Computed values

compound	space group	system	method	calculated energy gap [eV]	experiment
B₆La	#221	+3% uniaxial strain along [001]	WC	0.0	-
pyrochlore-type O₃PbTi	-	-	hybrid DFT (HSE06)	0.0	-
CaI₄Th	#156	-	r²SCAN+rVV10	0.4	-
MgCu4P2	P42/mnm	-	DFT (r2SCAN)	0.0	-
SiTe₃Y	#148	-	hybrid DFT (HSE06)	1.6	-
rock-salt AgCl	#225	started as rocksalt	GW (G0W0@PBE)	2.3	band gap = 3.0 eV
ordered In₀.₃₇₅Al₀.₆₂₅Sb	#8	-	HSE06@PBE	1.4	-
zinc-blende AsGa	#216	-	PBE0	1.9	band gap = 1.43 eV (zincblende)